Ta<sub>3</sub>Pt<sub>2</sub>(001) slab (I4/mmm, #139) by r²SCAN => surface energy σ 2.04 J m⁻²
tetragonal strontium stannate, (001) plane strained biaxially by -1.5% by N12 => cell volume per atom 12.9 Å³/atom; vs measured: unstrained SrSnO3 (Pnma): volume 13.13 Å³/atom (diffraction)
NiAs-type CrTe (P63/mmc) by r²SCAN => C<sub>11</sub> 91.4 GPa, C<sub>12</sub> 59.1 GPa, C<sub>13</sub> 47.4 GPa, C<sub>33</sub> 98.3 GPa, C<sub>44</sub> 22.5 GPa
Cu2Zn5 (C2/c) by r²SCAN => ħω_p 8.34 eV, v<sub>F</sub>,rms 12.5 ×10⁵ m/s, product of resistivity and mean free path 9.23 ×10⁻¹⁶ Ω m², smallest intraband plasma frequency 7.89 eV, largest intraband plasma frequency 8.76 eV, resistivity–mean free path product along the best axis 8.41 ×10⁻¹⁶ Ω m²
Ca<sub>2</sub>BiVO<sub>6</sub> (Cmc2<sub>1</sub>, #36) by GW (G₀W₀@r²SCAN) => theoretical VBM–CBM gap 5.19 eV
SrCuSeF (P4/nmm, #129) by r²SCAN => constant-volume specific heat (Cv, 298 K) 0.379 J/(g K)
CuAuS<sub>4</sub>Cl<sub>2</sub> (C2, #5) by LDA (remark: doubtful: it includes the strain energy of another functional's geometry) => formation enthalpy -0.29 eV per atom
Ca2MoSeO8 (I-4), +5.4% shear strain between [110] and [001] by LDA => theoretical minimum direct energy gap 3.900 eV
SmAg2Ge2 (I4/mmm), +2% biaxial strain in the (001) plane by mTASK => total magnetic moment per atom 1.15 Bohr magnetons per atom
CaPtMnSi<sub>2</sub> (I-4m2, #119) by r²SCAN => density of states N(E) averaged over approximately E<sub>F</sub> ± 0.2 eV 0.398 states/eV per atom, degree of spin polarisation around E<sub>F</sub> 28.98 %, highest spin magnetic moment among all atomic sites 3.572 μB
Ca2SnO4 (P42/ncm) by r²SCAN => electric field gradient V<sub>zz</sub> at Ca 2.40 ×10²¹ V/m², Ca-site field-gradient asymmetry parameter 0.53, Ca quadrupolar coupling constant C<sub>Q</sub> (absolute value) 2.37 MHz, highest nuclear quadrupole resonance frequency of calcium 0.493 MHz, electric field gradient V<sub>zz</sub> at Sn -8.64 ×10²¹ V/m², Sn-site field-gradient asymmetry parameter 0.52
HfS3 on MgAl2Se4 by r²SCAN+rVV10 with HSE06 band edges (remark: this method failed a lab check: barrier for holes) => valence-band offset (bottom layer minus the top layer) 1.19 eV
bulk 2H-tungsten diselenide, C hopping between interstitial positions, q = 0 by CCSD(T) embedded in RPA+ (remark: The program warned of gap_may_close; The region's orbitals weren't clearly set apart from the rest in both structures, so the two regions may not be alike; The program warned of embedding_orbital_count_uncertain and gap_may_close; this method missed its lab check) => (0 0 1) in-plane migration barrier 1.78 eV
calomel (mercurous chloride) by HSE06, corrected for spin-orbit coupling => theoretical VBM–CBM gap 4.06 eV; vs measured: band gap 3.5 eV
CuAuSb<sub>4</sub> (P2<sub>1</sub>/c, #14) by r²SCAN => avg. Bader charge (Cu) -0.10 e, avg. Bader charge (Au) -0.69 e, avg. Bader charge (Sb) 0.20 e
MnIr4 (I4/m), (110) surface, 8.5 Å film by GGA-PBEsol (remark: not the ground state) => density of states N(E) averaged over approximately E<sub>F</sub> ± 0.2 eV 1.206 states/eV per atom, degree of spin polarisation around E<sub>F</sub> 12.03 %, highest spin magnetic moment among all atomic sites 2.671 μB
YTaB<sub>4</sub> (P6/mmm, #191) by r²SCAN => mean imaginary part of the interband dielectric function from 800 to 2500 nm 27
Sr<sub>2</sub>TiRuO<sub>6</sub> (P4/mmm, #123) by r²SCAN => ħω_p 2.41 eV, v<sub>F</sub>,rms 4.79 ×10⁵ m/s, product of resistivity and mean free path 41.9 ×10⁻¹⁶ Ω m², smallest intraband plasma frequency 0.57 eV, largest intraband plasma frequency 2.93 eV, resistivity–mean free path product along the best axis 28.6 ×10⁻¹⁶ Ω m²
scandium niobate (Pnc2, #30), N<sub>O</sub>, Wyckoff 4c, x = 0.34, y = 0.74, z = 0.57, in the chemical potential limit that most favors the defect by r²SCAN with HSE06 band edges (remark: further charges may be stable) => formation energy for E<sub>F</sub> in the middle of the band gap 2.04 eV
Ba<sub>4</sub>Bi<sub>2</sub>O (P2<sub>1</sub>/m, #11) by HSE06 + spin-orbit coupling => Seebeck coefficient S of the undoped material at 300 K -437 μV/K, Seebeck coefficient S of the undoped material at 600 K -259 μV/K, Seebeck coefficient S of the undoped material at 900 K -178 μV/K
Mg<sub>3</sub>Pt<sub>4</sub>Ge<sub>4</sub> (Immm, #71) by r²SCAN => interband ε<sub>2</sub> at 0.5 eV 70, interband ε<sub>2</sub> at 0.75 eV 42, interband ε<sub>2</sub> at 1 eV 30, interband ε<sub>2</sub> at 1.25 eV 28, interband ε<sub>2</sub> at 1.5 eV 23, interband ε<sub>2</sub> at 2 eV 18
P-3m1 Pr2O2S(0001) on R-3c Al2O3(0001) by r²SCAN+rVV10 with HSE06 band edges (remark: 4f levels left out) => valence-band offset (film minus the substrate) 1.30 eV, conduction-band offset (film minus the substrate) -3.02 eV
Cs<sub>3</sub>RbMg<sub>2</sub>Cl<sub>8</sub> (P-3m1, #164) by r²SCAN + spin-orbit coupling => spin-orbit-induced spin splitting in the valence band 0.00 meV, α (VB spin splitting) 0.00 eV Å, spin-splitting energy ΔE (CB) 0.00 meV, SOC-induced spin-splitting parameter α (conduction band) 0.00 eV Å
Ni<sub>4</sub>SbAs (Imma, #74) by r²SCAN => cell volume per atom 13.7 Å³/atom